Within PBEsol, BeSO4 [I-4] (-1% biaxial strain in the (001) plane) is found to have a shear modulus (VRH average) of 33.90 GPa, a Hill-averaged Young's modulus of 76.16 GPa, a c11 of 81.85 GPa, a c12 of -20.26 GPa and a c13 of 27.33 GPa.
Within PBEsol, cubic NiYSb [F-43m, No. 216] (remark: doubtful) is found to have a static dielectric constant ε_0 of 21.1.
Within PBEsol, half-Heusler LiMgP [F-43m] (remark: without LO-TO splitting) is found to have a maximum zone-center phonon frequency (no LO-TO splitting) of 348 1/cm.
Within PBE, the orthorhombic Ga4InP5 (100) surface [Imm2, No. 44] (film 7.9 angstroms in thickness) is found to have an E_vac − E_VBM of 5.34 eV.
Experiment gives Nb (Im-3m) an electron–phonon coupling constant of 1.22 (inversion of superconducting tunnelling spectra). Within PBEsol, bcc niobium is found to have an e-ph coupling constant of 1.386 and an electron mean free path at 300 K of 2.751 nm.
Within PBEsol, trigonal Be2MgN2 [P-3m1, No. 164] (+1% [0001] uniaxial strain) is found to have a strain averaged over the two transverse directions of -0.131 %.
KSb5S8 [Pc] was studied in r2SCAN+rVV10, where its static dielectric constant ε_0 equals 35.2.
Within r2SCAN+rVV10, orthorhombic InSrPO4 [Pnma, No. 62] is found to have a total magnetic moment per atom of 0.00 μB/atom.
Within r2SCAN, from the Fermi surface, hexagonal Co2Fe3Th [P6/mmm, No. 191] is found to have a ⟨ω_p⟩ of 3.77 eV.
Within PBEsol+DMFT at 600 K with U = 12 eV, paramagnetic, monoclinic GaNiLa2O6 [P2_1/c, No. 14] (u: 12.0, double counting: following, kelvin: 600) is found to have a paramagnetic DMFT band gap of 0.0 eV, a largest long-time local moment (z component, paramagnetic DMFT) of 1.0 μ_B and a max. local √⟨m_z²⟩ (DMFT) of 1.40 μ_B.
Within r2SCAN+rVV10, monoclinic GdSb2O4Br [P2_1/c, No. 14] is found to have a site magnetic moment (max.) of 6.86 μ_B, a magnetization of 0.00 T and an energy of the lowest non-ferromagnetic order relative to the ferromagnetic state of -1 meV per magnetic atom.
Within r2SCAN, for the best-conducting or the mean polarisation, hexagonal GaCsAs [P-6m2, No. 187] is found to have a lowest plasmon energy (best-conducting or mean polarization) of 1.54 eV.